Calculated properties

crystal; symmetry; case; functional; volume [Å³/atom]; measured
BiAgSr; I4_1md; under 4 GPa pressure; HSE06; 29.3; BiAgSr (P63/mmc) at ambient pressure: volume 29.10 Å³/atom (diffraction)
Co6MoW; P-6m2; -; PBEsol; 11.2; -